{"compound": "α-NbO5P", "method": "HSE06", "calculated least direct gap [eV]": 5.20}
{"compound": "Cs2LuAgI6", "space_group": "Fm-3m", "system": "+2.25% shear strain between [110] and [001]", "method": "PBEsol", "mean distance to the nearest neighbour [Å]": 3.182, "shortest distance from Lu to its first shell of neighbours [Å]": 2.940, "longest distance from Lu to its first shell of neighbours [Å]": 2.940}
{"compound": "ordered Hf0.75Ti0.25B2", "space_group": "No. 191", "method": "LDA", "bulk modulus [GPa]": 275}
{"compound": "Si: silicon with 2 P added and 1 Si removed, structure c4e3ae", "method": "PBEsol", "energy from the start [eV]": -0.47}
{"compound": "H3IrMg2", "space_group": "No. 36", "method": "r2SCAN+rVV10", "density [g/cm³]": 5.98, "energy above competing phases [meV/atom]": -5, "cohesive energy [eV/atom]": 3.47}
{"compound": "B2C2Sm", "space_group": "No. 127", "method": "PBEsol", "rise of pressure for each kelvin at fixed volume and 300 K by PBEsol [MPa/K]": 2.77}
{"compound": "Cr2Tl", "space_group": "I4/mmm", "system": "+0.5% uniaxial strain along [001]", "method": "SevenNet-0 (machine-learned potential)", "lowest optical phonon at the zone centre (negative if imaginary) [cm⁻¹]": 84.46}
{"compound": "ordered Mg0.5Cd0.5O", "space_group": "No. 33", "method": "r2SCAN, averaged at 300 K", "mean hole mass [mₑ]": 6.49}
{"compound": "CrMn2P12", "space_group": "C2/c", "method": "r²SCAN", "net moment [μB/atom]": 0.00}
{"compound": "B4 OZn", "expt.": "volume 11.80 Å³/atom (diffraction)", "method": "LDA", "volume [Å³/atom]": 11.4}
{"compound": "In2AlP2As", "space_group": "Cm", "method": "PBEsol", "calculated smallest direct gap [eV]": 0.874}
{"compound": "CoFe3Li2O8", "space_group": "No. 2", "method": "r2SCAN+U", "density [g/cm³]": 4.39, "energy above competing phases [meV/atom]": 58}
{"compound": "ordered AlP0.6As0.4", "space_group": "No. 44", "method": "LDA", "calculated band gap [eV]": 1.25}
{"compound": "LiPZn", "space_group": "No. 216", "method": "r²SCAN", "energy of formation [eV/atom]": -0.67}
{"compound": "Cl2N2NbY", "space_group": "No. 107", "method": "HSE06", "calculated least direct gap [eV]": 2.37}
{"compound": "AgCrSe2", "space_group": "No. 160", "system": "(11-20) facet, 3.8 Å thick", "expt.": "bulk AgCrSe2 (ordered layered phase, R3m): band gap 0.5 eV (single crystal, optical conductivity from reflectivity)", "method": "PBE", "calculated band gap [eV]": 0.00}
{"compound": "pyrochlore Ge2Lu2O7", "method": "LDA", "net moment [μB/atom]": 0.00}
{"compound": "GeLi6MoO8", "space_group": "No. 3", "system": "substitutional F on the O site (next to 5 Li and 1 Mo), F doping level: 12.5%", "method": "HSE06@PBE", "calculated gap between filled and empty levels [eV]": 2.207, "net spin moment of the cell [μB]": 1, "largest spin moment on one atom [μB]": 0.756}
{"compound": "BS", "space_group": "P42/m", "method": "r2SCAN+rVV10", "net moment [μB/atom]": 0.00}
{"compound": "NbRh", "space_group": "No. 123", "system": "(110) facet", "method": "r2SCAN+rVV10", "surface energy [J/m2]": 2.95}
{"compound": "alpha-Ga", "expt.": "electron–phonon coupling constant 0.42 (empirical value)", "method": "PBEsol", "lowest optical phonon at the zone centre (negative if imaginary) [cm⁻¹]": 69.18, "electron-phonon coupling constant λ": 0.410, "electrons' mean free path at 300 K [nm]": 13.59}
{"compound": "CaCu2H4", "space_group": "P4/mmm", "method": "r²SCAN", "volume [Å³/atom]": 11.6}
{"compound": "F6MnRu", "space_group": "No. 148", "method": "r²SCAN", "energy of formation [eV/atom]": -2.37}
{"compound": "AlGaInP3", "space_group": "No. 156", "method": "GFN1-xTB (tight binding)", "lowest optical phonon at the zone centre (negative if imaginary) [cm⁻¹]": 50.46}
{"compound": "K2MoF6", "space_group": "P-3m1", "method": "r2SCAN+U", "volume [Å³/atom]": 15.1}
{"compound": "delta-AlLiO2", "method": "HSE06", "calculated band gap [eV]": 8.10}
{"compound": "double perovskite FeO6OsSr2", "method": "PBE with spin-orbit coupling in second variation", "anisotropy constant K in PBE [MJ/m³]": 5.73, "anisotropy energy per magnetic atom in PBE [meV]": 2.177, "orbital moment of the most magnetic atom in PBE [μB]": 0.074}
{"compound": "rock-salt BrK", "expt.": "bulk modulus 14.8 GPa (rocksalt, 293 K)", "method": "LDA", "bulk modulus [GPa]": 21}
{"compound": "S2W", "space_group": "No. 194", "system": "2D slab, 1L", "method": "LDA (VWN)", "remark": "doubtful: it includes the strain energy of another functional's geometry", "cleavage energy [J/m2]": 0.22}
{"compound": "zinc-blende CdTe", "system": "+0.5% (001) biaxial strain", "method": "Stillinger-Weber (force field)", "energy relative to the unstrained cell [meV/atom]": 0.330, "mean in-plane stress, positive in tension [GPa]": 0.310}
{"compound": "BiGdIn", "space_group": "No. 63", "method": "r²SCAN", "volume [Å³/atom]": 29.8}
{"compound": "ordered YSc0.5In0.5N2", "space_group": "No. 166", "method": "PBEsol", "hole mass (harmonic mean over directions) [m_e]": 0.542, "shear modulus (Hill average) [GPa]": 108.6, "Young's modulus (Hill average) [GPa]": 271.5, "elastic constant C11 [GPa]": 347.5, "elastic constant C12 [GPa]": 106.4}